DFT results

Q: What does r2SCAN+rVV10 give for Cs$_2$YGaBr$_6$ (P2$_1$/c, no. 14)?
A: The electron mass (at 12° from the normal to the ab plane) is 0.81 m_e, the electron mass (along b) is 0.90 m_e and the electron mass (at 12° from a) is 1.2 m_e.

Q: What does r2SCAN meta-GGA give for langasite-type La$_3$Ga$_5$ZrO$_{14}$?
A: The hole mass (in the ab plane) is 5.7 m_e and the hole mass (along c) is 2.8 m_e.

Q: What does the study of a defect (r2SCAN, against HSE06's band edges) give for N replacing O (N$_\text{O}$) in Bi$_{28}$Mo$_2$O$_{47}$ (P1, no. 1)?
A: The defect's formation energy in mid-gap, under the growth that favours it is 1.62 eV.

Task: estimate the r2SCAN+rVV10 result for NiPt$_3$Se$_8$ (R$\bar{3}$m, no. 166).
Answer: shear modulus 20.4 GPa, Young's modulus 52.8 GPa, Poisson ratio 0.29, density 8.08 g/cm³, hydrostatic bulk modulus 29.9 GPa and universal anisotropy index 6.8

Task: estimate the r2SCAN with HSE06 band edges result for a Ti vacancy (V$_\text{Ti}$) in Mg$_6$TiO$_8$ (Fm$\bar{3}$m, no. 225) (remark: further charges may be stable).
Answer: transition level above valence band (-3/-4) 3.88 eV and transition level below conduction band (-3/-4) 1.59 eV

Q: What does r2SCAN meta-GGA give for Ca$_2$LaNbO$_6$ (C2/m, no. 12)?
A: The theoretical band gap is 3.48 eV.

Q: What does SevenNet-l3i5 (machine-learned potential) give for Ta3Nb2Bi (Cmmm) (remark: doubtful: it relaxed to a cell whose proportions differ from the given one's by over 8%)?
A: The shear modulus (Hill average) is 16.80 GPa, the Young's modulus (Hill average) is 48.81 GPa, the highest zone-centre vibration of the computed cell is 164.5 cm⁻¹, the energy of mixing from Nb5Bi and Ta5Bi in the Cmmm structure is 21.72 meV/atom, the Poisson's ratio (Hill average) is 0.453 and the longitudinal speed of sound in a polycrystal is 3.802 km/s.

Q: What does r2SCAN meta-GGA give for VPSe (Immm, no. 71) ((001) biaxial strain, ε = +2.25%)?
A: The magnetic moment is 0.27 μB/atom.

Q: What does r2SCAN+rVV10 give for C$_{28}$H$_{30}$N$_4$NiO$_8$ (P$\bar{1}$, no. 2)?
A: The nearest neighbours (N–Ni) is 2.06 Å.

Q: What does r2SCAN meta-GGA give for BeS (R3m, no. 160)?
A: The mean phonon frequency (Be) is 515 cm-1 and the mean phonon frequency (S) is 297 cm-1.

Task: estimate the r2SCAN meta-GGA result for N replacing O (N$_\text{O}$) (site 1 of 3) in V$_2$O$_5$ (Fdd2, no. 43) (with 3.33% nitrogen) (remark: doubtful: the cells may differ in a second way, such as a distortion that only some of them made, so their differences needn't come from the stated change).
Answer: change in volume per atom -4.730 %

Task: estimate the r2SCAN+rVV10 result for Sm(NH$_2$SO$_3$)$_3$·H$_2$O (P$\bar{1}$, no. 2).
Answer: elastic constant (C45) -5.0 GPa, elastic constant (C46) -1.9 GPa and elastic constant (C56) 5.1 GPa

Q: What does r2SCAN with HSE06 band edges give for O vacancy in Ca2PtSnO6 (P21/c) (site 4e at 0.14 0.2 0.45, in the growth that favours it most)?
A: The formation energy with Fermi level at valence band top (charge +2) is 0.65 eV, the formation energy with Fermi level at valence band top (charge +1) is 1.09 eV, the formation energy with Fermi level at valence band top (charge 0) is 2.20 eV, the formation energy with Fermi level at valence band top (charge -1) is 4.66 eV and the formation energy with Fermi level at valence band top (charge -2) is 7.43 eV.

Task: estimate the r2SCAN meta-GGA result for MgMo$_2$Rh$_3$ (P4/mmm, no. 123).
Answer: bulk modulus 206 GPa

Q: What does r2SCAN meta-GGA give for SmAu2Al2 (P4/nmm)?
A: The volume is 19.8 Å³/atom.

Task: estimate the DFT-LDA result for L10 NiFe (P4/mmm) (+2.25% shear strain between [001] and [110]).
Answer: magnetic moment 1.51 μB/atom
Experiment gives unstrained Fe0.5Ni0.5 (alloy, Fm-3m) a saturation moment per atom of 1.65 μB (magnetisation).

Task: estimate the HSE06 hybrid DFT result for RhAsP (P2$_1$/c, no. 14).
Answer: theoretical band gap 0.91 eV

Task: estimate the r2SCAN+rVV10 result for C2H8B2F6LiNO (Cmcm, #63).
Answer: nearest neighbours (O–H) 0.97 Å, nearest neighbours (C–H) 1.09 Å, nearest neighbours (B–F) 1.39 Å, nearest neighbours (C–N) 1.49 Å and nearest neighbours (Li–F) 1.99 Å

Q: What does r2SCAN meta-GGA give for CuCd$_2$InS$_4$ (I$\bar{4}$2m, no. 121)?
A: The mean on site force constant (Cu) is 52 N/m, the mean on site force constant (Cd) is 96 N/m, the mean on site force constant (In) is 151 N/m and the mean on site force constant (S) is 133 N/m.

Q: What does r2SCAN+rVV10 give for Tl$_2$AgUSe$_4$ (P2/m, no. 10)?
A: The mean Bader basin volume (Tl) is 29.2 Å³, the mean Bader basin volume (Ag) is 19.6 Å³, the mean Bader basin volume (U) is 20.1 Å³ and the mean Bader basin volume (Se) is 29.4 Å³.

Task: estimate the r2SCAN+U+rVV10 result for K$_2$VBr$_6$ (C2/m, no. 12).
Answer: hole mass (along b) 1.4 m_e, hole mass (at 3° from [10−1]) 1.7 m_e and hole mass (at 22° from the normal to the ab plane) 3.8 m_e

Q: What does B3LYP give for Ag4V2O7 (Pbca) (on the r2SCAN structure) (remark: it relaxed far from the starting structure)?
A: The theoretical band gap is 3.11 eV.

Q: What does r2SCAN+U give for V2SiO5 (Fddd) (at 300 K)?
A: The frequency below which heat is carried (50%) is 124 cm-1 and the frequency below which heat is carried (90%) is 257 cm-1.

Task: estimate the r2SCAN meta-GGA result for MgMnSc$_4$S$_8$ (R3m, no. 160) (at T = 300 K).
Answer: median free path (heat carriers) 69 nm, median speed (heat carriers) 3.0 km/s and median lifetime (heat carriers) 19 ps

Task: estimate the r2SCAN meta-GGA result for YSc$_2$Pt (Cmcm, no. 63).
Answer: plasma frequency 1.96 eV, rms Fermi velocity 1.61 ×10⁵ m/s, resistivity times mean free path 22.5 ×10⁻¹⁶ Ω m², lowest plasma frequency 1.81 eV, highest plasma frequency 2.19 eV and resistivity times mean free path along best axis 18.0 ×10⁻¹⁶ Ω m²

Task: estimate the r2SCAN meta-GGA result for KTa(AsO4)2 (C2/m).
Answer: theoretical least direct gap 3.49 eV and theoretical band gap with spin-orbit coupling 3.43 eV

Task: estimate the revTPSS result for PdAg$_2$ (P$\bar{3}$m1, no. 164).
Answer: density 11.28 g/cm³ and states at Fermi level 0.40 per eV per atom

Q: What does r2SCAN+rVV10 give for P4/nmm SnO(001) on P63/mmc Zr2N2S(0001)?
A: The work of separation is 0.29 J/m², the shortest distance across is 3.24 Å and the interface dipole is -0.30 eV.

Q: What does r2SCAN meta-GGA give for orthorhombic Al$_2$Mo$_3$O$_{12}$?
A: The electron effective mass is 10.00 m_e.

Task: estimate the r2SCAN+U result for MnWO3Cl2 (Cmcm).
Answer: sizes of spin moments (with spin-orbit coupling, Mn) 4.17 μB

Task: estimate the r2SCAN+rVV10 result for Cd$_4$TeSe$_2$S (I$\bar{4}$2m, no. 121).
Answer: electron density of states mass 0.11 m_e, effective density of conduction states at 300 K 8.6e+17 per cm³, distance to the next conduction band 2.09 eV, hole mass 0.74 m_e, hole density of states mass 0.94 m_e and effective density of valence states at 300 K 2.3e+19 per cm³

Q: What does HSE06 hybrid DFT give for AlSi$_2$P (R3m, no. 160)?
A: The magnetic moment is 0.00 μB/atom.